The element rhodium has an ionization potential of 7.46 eV. The measured ionization potential of sulfur is 10.36 eV. Lithium has an ionization potential of 5.39 eV. Boron's ionization potential is 8.30 eV. Tables give the ionization potential of thorium as 6.31 eV. The element copper has an ionization potential of 7.73 eV.